Computed values

We ran r2SCAN meta-GGA on SrInF5 (C2/c) (at 300 K) and found that its lattice thermal conductivity is 2.3 W/(m K), its isotopically pure lattice thermal conductivity is 2.3 W/(m K), its lattice thermal conductivity in 100 nm grains is 2.0 W/(m K), its lattice thermal diffusivity is 0.80 mm²/s, its isochoric heat capacity is 2.83 MJ/(m³ K) and its heat capacity weighted anharmonic linewidth percent of frequency is 4.7.
When Sc2SeS2 (Immm) (at 600 K) is calculated with r2SCAN meta-GGA, the lattice thermal conductivity (a) is 5.7 W/(m K), the lattice thermal conductivity (b) is 4.5 W/(m K) and the lattice thermal conductivity (c) is 3.4 W/(m K).
When cubic YOF (F-43m) (at 300 K) is calculated with r2SCAN meta-GGA, the lattice thermal conductivity is 14 W/(m K), the isotopically pure lattice thermal conductivity is 14 W/(m K), the lattice thermal conductivity in 100 nm grains is 9.4 W/(m K), the lattice thermal diffusivity is 5.2 mm²/s, the isochoric heat capacity is 2.63 MJ/(m³ K) and the heat capacity weighted anharmonic linewidth percent of frequency is 2.4.
We ran r2SCAN meta-GGA on Sr4HfO6 (R-3c) (at 600 K) and found that its lattice thermal conductivity (a) is 1.5 W/(m K), its lattice thermal conductivity (b) is 1.5 W/(m K) and its lattice thermal conductivity (c) is 2.1 W/(m K).
We ran r2SCAN+rVV10 on MgMn3Se4 (Pmn2_1) (at 300 K) and found that its lattice thermal conductivity (a) is 7.3 W/(m K), its lattice thermal conductivity (b) is 7.5 W/(m K) and its lattice thermal conductivity (c) is 8.1 W/(m K).
We ran r2SCAN+rVV10 on MgZnSnSe4 (I-4) (at 600 K) and found that its lattice thermal conductivity (a) is 2.2 W/(m K), its lattice thermal conductivity (b) is 2.2 W/(m K) and its lattice thermal conductivity (c) is 2.5 W/(m K).
We ran r2SCAN meta-GGA on YAl3N4 (Cm) (at 600 K) and found that its lattice thermal conductivity (a) is 10 W/(m K), its lattice thermal conductivity (b) is 19 W/(m K) and its lattice thermal conductivity (c) is 9.1 W/(m K).
We ran r2SCAN+rVV10 on Ba2BiInS5 (Cmc2_1) (at 300 K) and found that its lattice thermal conductivity (a) is 2.8 W/(m K), its lattice thermal conductivity (b) is 1.0 W/(m K) and its lattice thermal conductivity (c) is 1.2 W/(m K).
We ran r2SCAN meta-GGA on Sr2SmNbO6 (P21/c) (at 300 K) and found that its lattice thermal conductivity (a) is 2.2 W/(m K), its lattice thermal conductivity (b) is 2.2 W/(m K) and its lattice thermal conductivity (c) is 2.1 W/(m K).
We ran r2SCAN meta-GGA on PbAc3Ga5O14 (P321) (at 600 K) and found that its lattice thermal conductivity (a) is 0.93 W/(m K), its lattice thermal conductivity (b) is 0.93 W/(m K) and its lattice thermal conductivity (c) is 1.2 W/(m K).
We ran r2SCAN+U on inverse spinel NiGa2O4 (Imma) (at 300 K) and found that its lattice thermal conductivity is 36 W/(m K), its isotopically pure lattice thermal conductivity is 36 W/(m K), its lattice thermal conductivity in 100 nm grains is 13 W/(m K), its lattice thermal diffusivity is 12 mm²/s, its isochoric heat capacity is 3.07 MJ/(m³ K) and its heat capacity weighted anharmonic linewidth percent of frequency is 1.1. When NiGa2O4 (alloy, Fd-3m) is measured, the thermal conductivity is 9 W/(m K) (film, 50 nm, 295 K, time-domain thermoreflectance).
We ran r2SCAN meta-GGA on SrAgAs (P-62m) (at 300 K) (remark: metallic, and in good metals electrons carry most of the heat; the lattice part leaves out scattering by electrons, so may be too high) and found that its lattice thermal conductivity (a) is 0.79 W/(m K), its lattice thermal conductivity (b) is 0.79 W/(m K) and its lattice thermal conductivity (c) is 1.2 W/(m K).
We ran r2SCAN+rVV10 on Ba3In2As4 (C2/c) (at 300 K) and found that its lattice thermal conductivity (a) is 1.2 W/(m K), its lattice thermal conductivity (b) is 1.2 W/(m K) and its lattice thermal conductivity (c) is 0.96 W/(m K).
When CuZnPdO4 (Imma) (at 300 K) is calculated with r2SCAN meta-GGA, the lattice thermal conductivity (a) is 24 W/(m K), the lattice thermal conductivity (b) is 32 W/(m K) and the lattice thermal conductivity (c) is 20 W/(m K).
We ran r2SCAN+U on CuCr3(PO4)4 (Pm) (at 600 K) and found that its lattice thermal conductivity (a) is 5.3 W/(m K), its lattice thermal conductivity (b) is 5.6 W/(m K) and its lattice thermal conductivity (c) is 5.1 W/(m K).
When CsLuW2O8 (P2/c) (at 600 K) is calculated with r2SCAN meta-GGA, the lattice thermal conductivity (a) is 0.53 W/(m K), the lattice thermal conductivity (b) is 1.3 W/(m K) and the lattice thermal conductivity (c) is 1.9 W/(m K).
When CsCrV2O7 (P2/c) (at 300 K) is calculated with r2SCAN+U, the lattice thermal conductivity is 3.7 W/(m K), the isotopically pure lattice thermal conductivity is 3.7 W/(m K), the lattice thermal conductivity in 100 nm grains is 2.8 W/(m K), the lattice thermal diffusivity is 1.6 mm²/s, the isochoric heat capacity is 2.29 MJ/(m³ K) and the heat capacity weighted anharmonic linewidth percent of frequency is 1.6.
When Sr2PdSn2O8 (C2/m) (at 600 K) is calculated with r2SCAN meta-GGA, the lattice thermal conductivity is 5.0 W/(m K), the isotopically pure lattice thermal conductivity is 5.0 W/(m K), the lattice thermal conductivity in 100 nm grains is 3.4 W/(m K), the lattice thermal diffusivity is 1.9 mm²/s, the isochoric heat capacity is 2.66 MJ/(m³ K) and the heat capacity weighted anharmonic linewidth percent of frequency is 2.5.
When zircon-type YbPO4 (at 300 K) is calculated with r2SCAN meta-GGA, the lattice thermal conductivity (a) is 11 W/(m K), the lattice thermal conductivity (b) is 11 W/(m K) and the lattice thermal conductivity (c) is 15 W/(m K). Experiment gives it a thermal conductivity of 11.71 W/(m K) (polycrystal, 98% dense, 293 K, from thermal diffusivity and specific heat).
We ran r2SCAN meta-GGA on Gd2HfO5 (Cmcm) (at 300 K) and found that its lattice thermal conductivity (a) is 9.8 W/(m K), its lattice thermal conductivity (b) is 6.6 W/(m K) and its lattice thermal conductivity (c) is 11 W/(m K).
When ZnIn2SeS3 (P1) (at 600 K) is calculated with r2SCAN+rVV10, the lattice thermal conductivity is 2.9 W/(m K), the isotopically pure lattice thermal conductivity is 3.0 W/(m K), the lattice thermal conductivity in 100 nm grains is 1.9 W/(m K), the lattice thermal diffusivity is 1.8 mm²/s, the isochoric heat capacity is 1.66 MJ/(m³ K) and the heat capacity weighted anharmonic linewidth percent of frequency is 3.1.
We ran r2SCAN meta-GGA on rhombohedral BaTiO3 (at 600 K) and found that its lattice thermal conductivity (a) is 3.8 W/(m K), its lattice thermal conductivity (b) is 3.8 W/(m K) and its lattice thermal conductivity (c) is 3.6 W/(m K).
We ran r2SCAN+rVV10 on Bi2Se3 (P21/m) (at 300 K) and found that its lattice thermal conductivity (a) is 0.82 W/(m K), its lattice thermal conductivity (b) is 2.2 W/(m K) and its lattice thermal conductivity (c) is 1.2 W/(m K). As measured, Bi2Se3 (R-3m) has a thermal conductivity of 1.63 W/(m K) (roughly, in the basal plane, the lattice's part, at room temperature, on a bulk sample) and a thermal conductivity of 2.4 W/(m K) (298 K).
When Tb2Cu(SO4)2(TeO3)2 (P-1) (at 300 K) is calculated with r2SCAN meta-GGA, the lattice thermal conductivity (a) is 2.7 W/(m K), the lattice thermal conductivity (b) is 1.9 W/(m K) and the lattice thermal conductivity (c) is 2.0 W/(m K).